Simulation summary

crystal, space group, system, experiment, method, remark, result
MgO2, Pa-3, -, "MgO2 (Pa-3): optical gap = 4.41 eV (nanostructure, UV-Vis absorption)", GW (G0W0 from r²SCAN), -, calculated minimum direct band gap 8.29 eV; quasiparticle weight at the valence band maximum 0.80; CBM quasiparticle weight Z 0.82
zincblende BeTe, -, "point defect V_{Be}, Δμ at the growth limit of lowest defect ΔHf", -, r²SCAN with HSE06 band edges, further charges may be stable, defect formation energy of the -1 charge state for EF at the valence band edge 1.98 eV; defect formation energy of the -2 charge state for EF at the valence band edge 3.23 eV
rhombohedral NaSn2(AsO4)3, R-3c, -, -, DFT-HSE06, -, calculated energy band gap 4.11 eV
cubic ScNbFe4, F-43m, -, -, DFT-r2SCAN, -, Sc 3d partial density of states at the Fermi level per eV per Sc atom 0.52; Nb 4d partial density of states at the Fermi level per eV per Nb atom 0.87; Fe 3d partial density of states at the Fermi level per eV per Fe atom 0.48
SrZnPF, P4/nmm, -, -, DFT-r2SCAN, -, root-mean-square displacement of Sr along one axis at 0 K 0.042 angstrom; root-mean-square displacement of Zn along one axis at 0 K 0.047 angstrom; root-mean-square displacement of P along one axis at 0 K 0.051 angstrom; root-mean-square displacement of F along one axis at 0 K 0.061 angstrom
monoclinic Ba2Hf3S8, C2/m, -, -, DFT-HSE06, -, electronic dielectric constant 5.32; refr. index 2.31; birefringence 0.226; normal-incidence reflectance below the band gap 0.156; electronic polarizability αe 49.2 Å³ per formula unit
monoclinic Y2Ag2SeS3, Cm, -, -, DFT-r2SCAN, -, first-order pressure coefficient of the electronic gap -8.9 meV/GPa; calculated dE_g/d ln V 0.60 eV; calculated logarithmic volume derivative of the minimum direct bandgap 0.60 eV; bulk modulus −V(∂P/∂V) 67.7 GPa
CsLi2LaI6, R-3, -, -, r²SCAN+rVV10 shifted to the HSE06 gap, -, ordinary-ray index of refraction at a wavelength of 589 nm 1.87; c-axis refractive index at 589 nm 1.84
1T-VTe2, -, sheared by +6.75% between the [1-100] and [11-20] axes, -, HSE06+D3(BJ), -, magnetic moment 0.42 μ_B/atom
orthorhombic Pd3Cu2Al, Cmmm, -, -, DFT-r2SCAN, -, Pd–Al nearest-neighbor distance 2.54 angstrom; Pd–Cu nearest-neighbor distance 2.58 angstrom
orthorhombic Zr(SO4)2, Pnma, -, -, G0W0 from r²SCAN (with r²SCAN's spin-orbit coupling added), -, calculated lowest direct G₀W₀ quasiparticle gap including SOC 6.71 eV; calculated minimum direct gap minus fundamental gap from G0W0 with spin-orbit coupling 0.01 eV
orthorhombic WOF3, P212121, at T = 300 K, -, r²SCAN+U, -, median mean free path (MFP) of heat-conducting phonons 19 nm; median vg of heat-carrying phonons 1.8 km s⁻¹; median phonon lifetime (heat-carrying modes) 9.8 ps
cubic NaPrTe2, Fd-3m, "(2 1 0) facet, outermost layer NaPrTe2, subsurface NaPrTe2", -, r²SCAN+rVV10, -, Δz of surface Na (positive away from the slab center) -0.11 angstrom; Δz of surface Pr (positive away from the slab center) -0.30 angstrom
wurtzite AlN, P63mc, Zr_{Al}–Ga_{Al} pair, -, DFT-HSE06, -, E(1+/0) - E_VBM 4.62 eV; E_CBM - E(1+/0) 0.98 eV; E(0/1-) - E_VBM 5.28 eV; E_CBM - E(0/1-) 0.31 eV
orthorhombic Ca5Ga6O14, Cmc21, "point defect F_{O}, 8b site (0.16, 0.15, 0.91), under growth conditions most favorable to the defect", -, r²SCAN with HSE06 band edges, -, ΔHf (EF = E_VBM + Eg/2) -0.27 eV
rhombohedral Sn2Ge3Se2Te3, R3m, "(11-20) facet, 6.3 Å thick film", -, DFT-r2SCAN, -, surface energy 0.32 J m⁻²
trigonal HgCd5S3Se3, P3m1, -, -, r²SCAN+D3(BJ), -, mean atomic volume 26.8 Å³ per atom
orthorhombic Sr2AuGe2Si, Fmmm, -, -, DFT-r2SCAN, -, Ge–Si nearest-neighbor distance 2.41 angstrom; Au–Si nearest-neighbor distance 2.42 angstrom; Sr–Au nearest-neighbor distance 3.36 angstrom; Sr–Ge nearest-neighbor distance 3.37 angstrom
monoclinic C13H13ClN2O3, P21, -, -, r²SCAN+rVV10, -, energy separation between the two highest valence bands 0.05 eV
monoclinic Ag2P2S7, C2/m, -, -, DFT-r2SCAN, -, E_f 0.01 eV/atom
LaFe2C3, Cmcm, -, -, DFT-r2SCAN, -, "Drude plasma frequency 0.95 eV; RMS Fermi velocity 2.43 ×10⁵ m/s; ρλ 144 ×10⁻¹⁶ Ω m²; ωp,min 0.69 eV; maximum plasma frequency 1.15 eV; ρλ product along the best axis 102 ×10⁻¹⁶ Ω m²"
orthorhombic MoAu, Pmmn, at the lattice parameters of TaAu, -, vdW-DF-cx, doubtful, average vF 3.436 10⁵ m/s
cubic K2NbSnO6, Fm-3m, "neutral point defect V_{Nb}, 40 atoms per supercell", -, r²SCAN+rVV10, -, DOS near EF (about ±0.4 eV) 0.818 states/eV per atom
orthorhombic Ba3As4, Fdd2, -, -, r²SCAN + spin-orbit coupling, -, valence-band spin-splitting energy 0.00 meV; spin-splitting coefficient αVB 0.08 eV Å; conduction-band spin splitting Δc 0.00 meV; spin-splitting parameter α of the conduction band 0.07 eV Å